BaUOsO7 [Cmcm] by r2SCAN+rVV10 => volume 13.9 Å³ per atom
rhombohedral BrClNb [R-3] by HSE06+D3 => formation energy -1.07 eV per atom
sulvanite Cu3NbSe4 [P-43m] by r2SCANh => net magnetic moment 0.00 μB per atom
trigonal O5Sb4 [P3m1] by r2SCAN => formation energy -1.26 eV per atom
fcc Ir [Fm-3m] by r2SCAN => density 22.47 g/cm³, energy above competing phases 0 meV/atom, cohesive energy 7.12 eV/atom, states at Fermi level 0.87 per eV per atom [observed: density 22.65 g/cm³ (ccp, 293 K), cohesive energy 165 kcal/mol, or 7.16 eV per atom (298 K)]
RuOsB2 [Imm2] by r2SCAN => lowest optical vibration at Γ 213 cm⁻¹, highest vibration at Γ, without the longitudinal shift 640 cm⁻¹
rhombohedral AlF6Sb [R-3] by r2SCAN => net magnetic moment 0.00 μB per atom
MgCdZn4O6 [P3m1] by PBEsol => formation energy -1.58 eV per atom
CoAlSb2Se6 [Pmc21] by r2SCAN+rVV10 => volume 22.8 Å³ per atom
D022 Al3Ti [I4/mmm] by rVV10 => lowest optical phonon at the zone centre (negative if imaginary) 197.6 cm⁻¹
triclinic BrF4Li [P-1] by r2SCAN => density 2.95 g/cm³, cohesive energy 2.73 eV/atom
Rb2KFeF5 [Pmm2] by r2SCAN+U => volume 18.2 Å³ per atom
K4Po3 [P63mc] by HSE06 => calculated band gap 1.12 eV
orthorhombic As2Au3Cs3 [Cmce] by r2SCAN => calculated band gap 1.48 eV
orthorhombic ClIrTe2 [Pca21] by r2SCAN with spin-orbit coupling => spin splitting at the valence edge in r2SCAN 112 meV, spin splitting at the conduction edge in r2SCAN 23 meV, valley splitting of the valence edge in r2SCAN 0.000 meV
CsAlSiO4 [F-43m] by DD-r2SCANH with spin-orbit coupling => calculated band gap 8.93 eV
tetragonal MoTcZn [I4mm] by r2SCAN => formation energy 0.00 eV per atom
CdSiP2 [Pna21] by r2SCAN+rVV10 => formation energy -0.28 eV per atom [observed: CdSiP2 (I-42d): formation enthalpy -108.8 kJ/mol, or -0.2819 eV/atom]
KSbF6 [R-3] by r2SCAN => electron self-trapping energy 1.33 eV, depth of the self-trapped electron's level 3.40 eV, electron hopping barrier 0.68 eV
rhombohedral I3O9Tl [R-3] by r2SCAN+rVV10 => net magnetic moment 0.00 μB per atom
monoclinic Cs2Hf2KS10Sc3 [Cm] by HSE06 => calculated least direct gap 2.95 eV, calculated band gap with spin-orbit coupling 2.55 eV
NaCl-type BaTe, +2.4% strain along the [001] axis, no transverse cell relaxation by r2SCAN => calculated band gap 1.98 eV
hexagonal Al3Th [P63/mmc] by r2SCAN+rVV10 => net magnetic moment 0.00 μB per atom
ScThAsTe2 [Cmcm] by r2SCAN => density 7.06 g/cm³, energy above competing phases 59 meV/atom, cohesive energy 4.91 eV/atom, states at Fermi level 0.06 per eV per atom
cubic BaCu3P3 [Pm-3n] by r2SCAN => density 5.30 g/cm³, energy above competing phases 68 meV/atom, cohesive energy 3.88 eV/atom, states at Fermi level 0.45 per eV per atom
tetragonal AlCa5Si2 [I4/mcm] by r2SCAN => density 2.07 g/cm³, energy above competing phases 40 meV/atom, cohesive energy 3.36 eV/atom, states at Fermi level 0.69 per eV per atom
orthorhombic MgMnS2 [P2221] by r2SCAN => net magnetic moment 0.00 μB per atom
hexagonal RuSb [P6/mmm] by r2SCAN => volume 19.4 Å³ per atom [observed: RuSb (Pnma): volume 18.15 Å³/atom (diffraction)]
orthorhombic GeHfNi [Pnma], compare: structure by RPBE => volume in RPBE 15.84 Å³ per atom, formation energy in RPBE -0.700 eV per atom
hexagonal AsCsSn [P63mc] by PBEsol => hole mass (harmonic mean over directions) 0.253 m_e, shear modulus (Hill average) 15.98 GPa, Young's modulus (Hill average) 39.95 GPa, elastic constant C11 47.65 GPa, elastic constant C12 18.39 GPa
trigonal Al6As3P2Sb [P31m] by PBE (remark: doubtful: it includes the strain energy of another functional's geometry) => formation energy -0.48 eV per atom
hexagonal MnTe2Tl [P63/mmc] by r2SCAN => density 7.32 g/cm³, cohesive energy 2.90 eV/atom, states at Fermi level 0.393 per eV per atom